Simulation summary

lithium niobite (NbLiO2)
functional: GLLB-SC
calculated Eg,dir − Eg (GLLB-SC): 0.00 eV

MgNa2F4 (Pbam), gap: HSE06, wavelength: 589, thickness: 500
functional: r2SCAN with independent particles and HSE06's gap, where absorption reaches 1 per μm
photon energy at which the absorption coefficient reaches 1 μm⁻¹: 8.93 eV

Lu3O3N (Cmcm)
functional: r2SCAN+rVV10
density: 10.82 g cm⁻³
decomposition energy (negative if stable): 105 meV per atom
cohesive energy: 7.18 eV per atom

PdRb2C2 (P-3m1)
functional: DFT (PBEsol)
lattice parameter a: 5.338 Å
unit-cell edge length c: 5.235 Å
density: 3.874 g cm⁻³
mean nearest-neighbour distance: 2.155 Å
average distance d_avg from Rb to the 12 nearest atoms: 3.489 Å
experiment: a = 5.36 Å (295 K, synchrotron powder diffraction)